With HSE06, we obtain for MgTiIrAl (F-43m) (+1.6% biaxial strain in the (001) plane) a theoretical minimum direct energy gap of 1.795 eV.

With r²SCAN+rVV10, we obtain for La5ZnTe4 (I4/m, #87) a ρλ figure of merit along the worst transport axis of 49.5 ×10⁻¹⁶ Ω m².

With r²SCAN+rVV10, we obtain for Cu2CdGeTe3S (Cm, #8) (at a temperature of 300 K) a κL of 3.9 W m-1 K-1, a κL (isotopically pure) of 3.9 W m-1 K-1, a phonon thermal conductivity for a grain size of 100 nm of 1.9 W m-1 K-1, a lattice thermal diffusivity of 2.5 mm²/s, a constant-volume heat capacity of 1.53 MJ/(m³ K) and a heat-capacity-weighted relative anharmonic linewidth (% of phonon frequency) of 2.0.

With HSE06, we obtain for a F-for-O substitution in BaTa2O6 (P-31m, #162) (remark: further charges may be stable) a charge-state transition level (+1/−1) referenced to the VBM of 4.84 eV and a charge-state transition level (+1/−1) under the CBM of 1.10 eV.

With r2SCAN, we obtain for MnZn6 (Fm-3m) an unsigned quadrupole coupling constant (QCC) of Zn of 21.3 MHz and a highest nuclear quadrupole resonance frequency of zinc of 6.27 MHz.

Calculations on Ca2CdP2 (Cmc21) with HSE06 yield a theoretical lowest direct bandgap of 2.05 eV and a theoretical Eg (with SOC) of 2.01 eV. Experiment gives it an optical gap of 1.98 eV (at an unstated temperature, by optical measurements).

With HSE06, we obtain for a B-for-Si substitution adjacent to a H interstitial defect in zinc-blende SiGe (F-43m, #216) (compositionally ordered alloy) (remark: B_Si–H_i(0) can rearrange into a lower defect; B_Si–H_i(-2) can rearrange into a lower defect; at or just beyond a band edge in HSE06) a charge-state transition level (0/−2) referenced to the VBM of 1.09 eV and a charge-state transition level (0/−2) under the CBM of 0.00 eV.

Calculations on Rb2Se3 (Cmc21) with HSE06 yield an electronic part of the relative permittivity (εel) of 4.55, a refractive index of 2.13, a Δn of 0.558, an optical reflectivity at photon energies below Eg of 0.131 and an electronic polarizability of 21.4 Å³ per formula unit.

Calculations on Cs3SbF6 (R3, #146) with r2SCAN yield a m* of holes parallel to the (001) plane of 21 m0 and a hole effective mass along c of 8.8 m0.

With RPBE, we obtain for Ruddlesden–Popper Sr3Ti2O7 a formation enthalpy of -2.90 eV/atom.

With HSE06+SOC, we obtain for electrons in BaInTaO5 (C2/c) a maximum PF/τ at room temperature of 2.9 ×10¹⁰ W/(m K² s), a maximum PF/τ at 600 K of 7.7 ×10¹⁰ W/(m K² s) and a maximum PF/τ at 900 K of 13 ×10¹⁰ W/(m K² s).

Calculations on Ca3Cu2Sn2P4 (P-3m1, #164) with r²SCAN+rVV10 yield a G-modulus of 35.8 GPa, a modulus of elasticity in tension of 87.0 GPa, a Poisson's ratio of 0.22, a ρ of 4.25 g/cm^3, a K of 45.7 GPa and a universal anisotropy index A^U of 0.95.

With r2SCAN, we obtain for Co2N (Pnnm, #58) a C11 of 284 GPa, a C12 of 163 GPa, a C13 of 139 GPa, a C22 of 313 GPa, a C23 of 139 GPa and a C33 of 314 GPa.

Calculations on an In2TeS2(110) slab (I41md, #109) (terminated by In over half a layer of S and Te) with r²SCAN+rVV10 yield an outward displacement of the outermost In atoms relative to the slab centre of -0.42 Å.

Calculations on C30H48O2 (P-1) with r²SCAN+rVV10 yield an E above hull of 81 meV per atom, an energy of cohesion of 4.54 eV/atom and a ρ of 1.19 g/cm^3.

Calculations on amorphous HfO2 with a crystalline BeNi metal gate with r²SCAN with HSE06 band edges (remark: a learned potential made the glass; doubtful) yield a Schottky barrier height for holes of 3.806 eV.